Calculated properties

Compound & Space group & Case & Method & Remark & Result & expt. \\
\hline
AlIn$_{2}$P$_{2}$Sb & I-4m2, no. 119 & - & PET-OMAD-S (machine-learned potential) & - & compression modulus 61 GPa & - \\
Al$_{4}$Fe$_{4}$Zn$_{4}$Zr & I4/mmm, no. 139 & transition: Curie & PBE linear response, mean field & - & linear-response mean-field estimate of the Curie point 681 K & - \\
spinel CuRh$_{2}$S$_{4}$ & - & - & r²SCAN & - & V/N 16.8 Å³/atom & volume = 16.76 Å³/atom (diffraction) \\
I$_{3}$Sb & R3c, no. 161 & - & r2SCAN+rVV10 & - & formation energy per atom -0.31 eV/atom & I3Sb (BiI3 type, R-3): formation enthalpy = -100 kJ/mol \\
KTiAs & P4/nmm & double counting: fixed, kelvin: 600 & PBEsol+DMFT at 600 K with a fixed double counting, paramagnetic & - & DMFT bandgap E$_{g}$ in the PM phase 0.0 eV; effective mass enhancement from dynamical mean-field theory 1.3; DMFT Sommerfeld coefficient per mole of formula units 7.1 mJ/(mol K²); largest long-time local moment (z component, paramagnetic DMFT) 0.3 μ_B; largest equal-time local moment ⟨m_z²⟩^(1/2) from dynamical mean-field theory (DMFT) 1.64 μ_B & - \\
N$_{3}$Rb & P4/mmm, no. 123 & - & PET-MAD-S 1.6 (machine-learned potential) & without LO-TO splitting & highest phonon wavenumber at q = 0 (without LO–TO splitting) 2162 cm⁻¹ & N3Rb (I4/mcm): highest zone-centre phonon = 2008 cm⁻¹ (infrared) \\
half-Heusler PdSbSc & F-43m, no. 216 & - & HSE06 & - & theoretical band gap 0.50 eV & band gap = 0.23 eV \\
delafossite AgInO$_{2}$ & R-3m, no. 166 & at 5 GPa & PET-OMAD-S (machine-learned potential) & - & average lattice thermal conductivity at 300 K 15.90 W/(m·K); κ$_{L}$ perpendicular to c at 300 K 15.02 W/(m·K); lattice thermal conductivity in the c direction at 300 K 17.68 W/(m·K); directionally averaged lattice thermal conductivity at 300 K without isotope scattering 15.98 W/(m·K) & - \\
ε-H$_{2}$Hf & - & - & r²SCAN & - & a-axis lattice constant 3.457 Å; c-axis length 4.299 Å & a = 4.882 Å (tetragonal, 298 K, face-centred tetragonal cell) \\
Ba$_{3}$I$_{4}$Pt & P-3m1, no. 164 & - & rev-vdW-DF2 & - & theoretical band gap 2.12 eV & - \\
LuTl & Pm-3m, no. 221 & - & r²SCAN & - & crystallographic density D$_{x}$ 12.33 g/cm³; atomisation energy per atom 3.51 eV/atom; DOS(E$_{F}$) 0.72 per eV per atom & - \\
LuMgNaSe$_{3}$ & R3m, no. 160 & - & r2SCAN+rVV10 & - & theoretical band gap 2.50 eV & - \\